Calculated properties

r²SCAN+rVV10 predicts that V2O3(SeO3)2 in P21/c has a V 3d electron count per atom (filled states) of 2.9, an occupied V 3d band center relative to the valence band maximum of -3.29 eV, a Se 4p electron count per atom (filled states) of 2.0, an occupied Se 4p band center relative to the valence band maximum of -4.62 eV, an O 2p electron count per atom (filled states) of 4.8 and an occupied O 2p band center relative to the valence band maximum of -2.54 eV.
DFT (r2SCAN) gives AuAgTeS<sub>3</sub> in P2<sub>1</sub>/m a vibrational Helmholtz free energy at 50 K of 31 meV per atom, a vibrational Helmholtz free energy at 100 K of 26 meV per atom, a vibrational Helmholtz free energy at 200 K of 3 meV per atom, a vibrational Helmholtz free energy at 298 K of -30 meV per atom, a vibrational Helmholtz free energy at 600 K of -173 meV per atom and a vibrational Helmholtz free energy at 1000 K of -422 meV per atom.
hybrid DFT (HSE06) gives a (100) slab of Rh<sub>3</sub>Ca<sub>2</sub>O<sub>8</sub> in C2/m (outermost layer Ca, subsurface 4 O, from the bulk band edges) a VBM depth below vacuum of 5.33 eV.
SevenNet-0 (machine-learned potential) predicts that Cu<sub>2</sub>LiSbS<sub>4</sub> in I-42m (lattice parameters set to LiCu<sub>2</sub>BiS<sub>4</sub> values) has a frequency of the lowest Γ-point optical mode (negative values denote imaginary frequencies) of 67.12 cm^-1.
DFT (r2SCAN) gives Ta<sub>3</sub>SnS<sub>8</sub> in P6<sub>3</sub>mc a plasma frequency of 2.18 eV, a r.m.s. Fermi speed of 3.32 ×10⁵ m/s, a figure of merit ρ<sub>0λ</sub> of 37.0 ×10⁻¹⁶ Ω m², a smallest principal plasma frequency of 0.97 eV, an ω<sub>p</sub>,max of 2.57 eV and a ρ<sub>0λ</sub> along the best axis of 27.2 ×10⁻¹⁶ Ω m².
DFT (r2SCAN) predicts that the (110) surface of ZnAl2SiN4 in I-42m has a surface energy per unit area of 2.44 J m⁻².
r²SCAN with HSE06 band edges predicts that a Na antisite on the Mg site (Na<sub>Mg</sub>) in MgNa<sub>2</sub>Si<sub>5</sub>O<sub>12</sub> pyroxene (remark: further charges may be stable) has an unpaired-electron count n<sub>unp</sub> at a net charge of 0 of 1 and an unpaired-electron count n<sub>unp</sub> at a net charge of -1 of 0.00.
r²SCAN shifted to the HSE06 gap predicts that MnPbTl<sub>2</sub>O<sub>6</sub> in R3 has an ordinary-ray index of refraction at a wavelength of 589 nm of 3.38 and a RI at 589 nm (along c) of 3.35.
HISS predicts that Cd<sub>3</sub>BeS<sub>4</sub> in P-43m has a calculated minimum direct band gap of 3.235 eV.
DFT (r2SCAN) predicts that Ir<sub>2</sub>CaGe<sub>2</sub> in I4/mmm has a mean Bader charge on calcium atoms of 1.44 e, a mean Bader charge on iridium atoms of -0.86 e and a mean Bader charge on germanium atoms of 0.14 e.
r²SCAN+rVV10 gives Fm-3m TiC(100) on Pm-3m BaSnO3(110), fit 3 (remark: this method failed a lab check: work of separation) a separation work of 1.15 J m⁻².
DFT (r2SCAN) predicts that Al<sub>5</sub>Cu<sub>3</sub>Ba<sub>2</sub> in Ibam has a hyperbolic bandwidth of 0.00 eV and a mean interband ε″ (800–2500 nm) of 34.
an estimate of Ce³⁺'s light (PBEsol ΔSCF and a learned potential's force constants, scaled to measurement) predicts that ZnSrBaS<sub>3</sub> in Pnma has an estimated photon energy of 5d → 4f emission from trivalent cerium of 2.86 eV.
r²SCAN+rVV10 gives In<sub>2</sub>ZnSe<sub>2</sub>S<sub>2</sub> in P1 a hole effective mass m<sub>h</sub>* at 19° from [001] of 0.29 mₑ, an effective mass of holes at 14° to the bc-plane normal of 1.2 mₑ and an effective hole mass at 19 degrees from the direction perpendicular to the a–c plane of 3.1 mₑ.
optPBE-vdW gives a (110) thin film of Pd<sub>3</sub>Ca<sub>2</sub> (~9 Å thick) a work function of 3.78 eV.
r²SCAN with spin–orbit coupling predicts that CoK<sub>2</sub>H<sub>5</sub> in P4/mmm has a r2SCAN E<sub>g</sub> w/ SOC of 0.93 eV.
DFT (r2SCAN) gives Au<sub>5</sub>CuMg<sub>4</sub> in P4/mmm an E<sub>form</sub> of -0.50 eV atom⁻¹.
DFT (r2SCAN) gives TiAg<sub>2</sub>F<sub>7</sub> in C2/c an AFM ordering temperature (T<sub>N</sub>) of 14 K, a magnetic ordering temperature in the mean-field approximation of 308 K, a θ<sub>CW</sub> of 306 K, a magnon bandwidth of 637 meV and a speed of the fastest magnons of 2.9 km s⁻¹.
r²SCAN+U shifted to the HSE06 gap gives V<sub>2</sub>MnSbO<sub>8</sub> in Cmmm a real part of the refractive index for E ∥ a at 589 nm of 2.84, a refractive index for 589 nm light polarised parallel to the b-axis of 5.74 and a RI at 589 nm (along c) of 2.97.
r²SCAN+rVV10 gives BaY2Se4 in Pnma (at 600 K) a median mean free path Λ of thermal energy carriers of 12 nm, a median group velocity of heat-carrying phonons of 2.0 km s⁻¹ and a median lifetime of heat-carrying phonons of 5.3 ps.
r²SCAN+rVV10 gives Ba2InO3I in P4/nmm an average volume per atom of 21.7 Å³/atom.
hybrid DFT (HSE06) gives VO(SeO4) in C2/c a maximum absolute site-projected moment within V spheres of 0.80 Bohr magnetons.
DFT (r2SCAN) gives AgRh<sub>2</sub>Mg<sub>3</sub> in Cmmm a density of states at the Fermi level of 0.19 per eV per atom.
DFT (r2SCAN) gives InFeCu<sub>2</sub>S<sub>4</sub> in I-42m an in-plane (ab) electron effective mass of 2.2 mₑ and an electron effective mass along the c axis of 7.0 mₑ.